{"compound": "ordered ZnSe0.5Te0.5", "space_group": "P-4m2", "system": "(001) in-plane biaxial strain of -3.6%", "method": "Stillinger-Weber (force field)", "energy relative to the unstrained cell [meV/atom]": 26.19, "mean in-plane stress, positive in tension [GPa]": -4.744}
{"compound": "K2PtAs2S6", "space_group": "P-3", "method": "r2SCAN meta-GGA", "formation energy [eV/atom]": -0.7}
{"compound": "ordered Fe3In0.5Ga0.5H", "space_group": "Fm-3m", "method": "r2SCAN meta-GGA", "calculated band gap [eV]": 0.0}
{"compound": "LiLuO2", "space_group": "I41/amd", "method": "r2SCAN meta-GGA", "volume [Å³/atom]": 12}
{"compound": "FeCoAs2", "space_group": "Pmc2_1", "method": "r2SCAN meta-GGA", "net magnetic moment [μB/atom]": 0.0}
{"compound": "Ga3BP4", "space_group": "P-43m", "method": "PET-MAD-S 1.6 (machine-learned potential)", "shear modulus (Hill average) [GPa]": 66.04, "Young's modulus (Hill average) [GPa]": 160.9, "highest zone-centre vibration of the computed cell [cm⁻¹]": 573.1, "energy of mixing from BP and GaP in the F-43m structure [meV/atom]": 137.6, "Poisson's ratio (Hill average)": 0.218, "Vickers hardness (empirical estimate) [GPa]": 9.972}
{"compound": "CaAgAsO4", "space_group": "Cmcm", "method": "r2SCAN meta-GGA", "calculated least direct gap [eV]": 2.78}
{"compound": "fluorite-type CoSi2", "space_group": "Fm-3m", "method": "PBE+rVV10L", "volume [Å³/atom]": 13, "measured": "volume 12.87 Å³/atom (diffraction)"}
{"compound": "Na3TaS4 (sodium tetrathiotantalate)", "space_group": "I-42m", "method": "r²SCAN+rVV10", "volume [Å³/atom]": 28}
{"compound": "K3NCl6", "space_group": "C2/m", "system": "start: HSE06", "method": "derived from G0W0 from HSE06", "widening of HSE06's gap by G0W0 [eV]": 2.07}
{"compound": "IrVO4", "space_group": "Pc", "method": "r2SCAN meta-GGA", "density [g/cm³]": 8.36, "energy above competing phases [meV/atom]": 14, "cohesive energy [eV/atom]": 5.65}
{"compound": "NaCl-type barium sulfide", "system": "(110) in-plane biaxial strain of -0.8%", "method": "revTPSS", "volume [Å³/atom]": 33, "measured": "unstrained BaS (Fm-3m): volume 32.58 Å³/atom (diffraction)"}
{"compound": "D023 Pd3In", "method": "r2SCAN meta-GGA", "width of the hyperbolic range of photon energy [eV]": 0.00, "chroma C*": 7, "lightness L*": 84, "redness a*": 0.00, "yellowness b*": 7, "least plasma energy over polarisations [eV]": 3.14}
{"compound": "Ni3Zn2Sn2 (001) surface", "space_group": "C2/m", "system": "slab thickness = 14.1 Å", "method": "DFT (PBEsol)", "density of states within about 0.2 eV of the Fermi level [states/eV per atom]": 0.475}
{"compound": "Fr2MgSnTe4", "space_group": "Fddd", "method": "r²SCAN+rVV10", "density [g/cm³]": 5.14, "energy above competing phases [meV/atom]": 26}
{"compound": "Ir2BeGa", "space_group": "Fm-3m", "method": "DFT (PBE)", "density [g/cm³]": 15.13, "energy above competing phases [meV/atom]": -4, "cohesive energy [eV/atom]": 5.72, "states at Fermi level [per eV per atom]": 0.21}
{"compound": "MOF-74(Cd) with 3 out of 6 Cd atoms replaced by Zn and H on the aromatic rings", "method": "The DFT code (rVV10)", "binding of PH3 [kJ/mol]": 71.6, "binding of CO2 [kJ/mol]": 41.5, "largest sphere that fits [Å]": 12.1, "largest sphere that passes [Å]": 11}
{"compound": "KPb2SbTe4", "space_group": "R-3m", "method": "r²SCAN+rVV10", "static dielectric constant": 76}
{"compound": "ThRe2Si2", "space_group": "Imma", "method": "r2SCAN meta-GGA", "density [g/cm³]": 12.24, "energy above competing phases [meV/atom]": -16, "cohesive energy [eV/atom]": 6.68, "states at Fermi level [per eV per atom]": 0.39}
{"compound": "TiTa2VC4", "space_group": "P4/mmm", "method": "DFT (PBE)", "volume [Å³/atom]": 11}
{"compound": "rhombohedral germanium telluride", "method": "DFT (PBEsol)", "bulk modulus [GPa]": 44, "measured": "bulk modulus 49.9 GPa"}
{"compound": "Sr3As10P4", "space_group": "P2_1/c", "method": "HSE06 hybrid DFT", "calculated band gap [eV]": 1.9}
{"compound": "La2Hf3O9", "space_group": "Pmc2_1", "method": "HSE06 hybrid DFT", "calculated band gap [eV]": 5.8}
{"compound": "NaMgMn2O4", "space_group": "P-1", "method": "r²SCAN+U", "density [g/cm³]": 4.43, "energy above competing phases [meV/atom]": 31}
{"compound": "(SeCl3)(SO3Cl)", "space_group": "P2_1", "method": "r²SCAN+D4", "volume [Å³/atom]": 22}
{"compound": "In2Te3 (indium(III) telluride)", "space_group": "Cc", "method": "r²SCAN+rVV10", "density [g/cm³]": 5.66, "energy above competing phases [meV/atom]": -7, "cohesive energy [eV/atom]": 2.98, "measured": "In2Te3 (F-43m): density 5.75 g/cm³, cohesive energy 2.72 eV per atom (heats of formation)"}
{"compound": "CsPdF3", "space_group": "Pm-3m", "method": "DFT (PBE)", "calculated least direct gap [eV]": 1.03}
{"compound": "Cs2CuTiCl6", "space_group": "I4/mmm", "method": "HSE06 hybrid DFT", "net magnetic moment [μB/atom]": 0.1}
{"compound": "Y3Sc6Tl2PbC3", "space_group": "P-3m1", "method": "anisotropic Eliashberg theory in r²SCAN", "superconducting temperature by anisotropic Eliashberg theory in r2SCAN [K]": 0.0}
{"compound": "La2SnI2", "space_group": "P-3m1", "method": "r2SCAN meta-GGA", "volume [Å³/atom]": 42}
{"compound": "Mo (molybdenum)", "system": "at 2.5 GPa", "method": "vdW-DF-C09", "volume [Å³/atom]": 15, "measured": "Mo (Im-3m) at ambient pressure: volume 15.58 Å³/atom (diffraction)"}
{"compound": "ordered In0.5Ga0.5S0.5Se0.5", "space_group": "P3m1", "system": "free-standing 2D crystal, 4-layer stack", "method": "PBE+D3(BJ)", "cleavage energy [J/m2]": 0.3}